hexagonal KCuTe (space group P6_3/mmc); r2SCAN+rVV10; mean Bader basin volume (K): 21.3 Å³; mean Bader basin volume (Cu): 20.7 Å³; mean Bader basin volume (Te): 41.8 Å³
cubic Cs2SiH6 (space group Fm-3m), -2% uniaxial strain along [001]; r2SCAN; mean electron effective mass: 0.44 m_e
BiTaO4 (space group Cmc21); MACE-MPA-0+D3(BJ) (machine-learned potential); volume: 14 Å³/atom; vs measured: BiTaO4 (Pnna): volume 13.72 Å³/atom (diffraction)
melt-quenched amorphous Pb0.26Al0.17Bi0.12Te0.45Ox; r2SCAN+rVV10 (remark: a learned potential made the glass); Cahill-Pohl minimum thermal conductivity at 300 K: 0.48 W/(m K); Cahill-Pohl minimum thermal conductivity at high temperature: 0.50 W/(m K); longitudinal speed of sound: 2.78 km/s; transverse speed of sound: 1.54 km/s
MgPd15Cu4 (space group P4/mmm); r2SCAN; states at the Fermi level: 1.06 per eV per atom
LiLa2NbO6 (space group P21/c); r2SCAN (remark: without LO-TO splitting); highest zone-center phonon frequency: 717 cm-1
monoclinic IGZO (InGaZnO4) (space group P2/m), vacancy-H pair (V_In–H_i), an ordered alloy; HSE06 (remark: v_In–H_i(+2) can rearrange into a lower defect; the host may rearrange around v_In–H_i(+2); the host may rearrange around v_In(0)); binding energy (positive if they attract) (Fermi level at the valence band's top): 1.79 eV
orthorhombic SmIrGe2 (space group Immm); r2SCAN; plasma frequency: 3.13 eV; rms Fermi velocity: 4.85 ×10⁵ m/s; resistivity times mean free path: 26.1 ×10⁻¹⁶ Ω m²; lowest plasma frequency: 2.16 eV; highest plasma frequency: 4.43 eV; resistivity times mean free path along best axis: 13.4 ×10⁻¹⁶ Ω m²
orthorhombic Cu3Sn2O5 (space group Cmc2_1); r2SCAN+rVV10; formation energy: -1.2 eV/atom
LaMnNiGe2 (space group I-4m2), (101) surface, ending in half a plane of La over Ni; r2SCAN; work function: 3.0 eV
orthorhombic MnSc2Se2S2 (space group Imma); r2SCAN; shear modulus: 26 GPa; Young's modulus: 70 GPa
tetragonal Ag2BeGeO4 (space group I-4), p-type transport; r2SCAN+SOC (remark: The undoped crystal's own electrons and holes change the coefficient by 10 μV/K or more up to 10¹⁹ per cm³ at 900 K, and the second set's often at heavier doping and lower temperature too. Those values, of which some even have their sign reversed, hang on the gap, and on giving electrons and holes the same relaxation time. r2SCAN usually makes a gap too narrow. HSE06 gives these bands a gap of 2.16 eV); Seebeck coefficient at 600 K (doping 1e+18 per cm³): 842 μV/K; Seebeck coefficient at 600 K (doping 1e+19 per cm³): 648 μV/K; Seebeck coefficient at 600 K (doping 1e+20 per cm³): 450 μV/K; Seebeck coefficient at 600 K (doping 1e+21 per cm³): 252 μV/K
orthorhombic Fe2NiPd6 (space group Fmmm); r2SCAN; mean Bader basin volume (Fe): 10.2 Å³; mean Bader basin volume (Ni): 11.0 Å³; mean Bader basin volume (Pd): 15.7 Å³
rhombohedral LaScS2 (space group R3m); PBEsol; phonon-limited resistivity at 300 K: 24 μΩ cm
hexagonal In2BP3O12 (space group P6_3/m), electron carriers; HSE06+SOC; Seebeck coefficient at 600 K (doping 1e+18 per cm³): -509 μV/K; Seebeck coefficient at 600 K (doping 1e+19 per cm³): -313 μV/K; Seebeck coefficient at 600 K (doping 1e+20 per cm³): -136 μV/K
orthorhombic Mg2SeS (space group Pna2_1); HSE06; formation energy: -1.5 eV/atom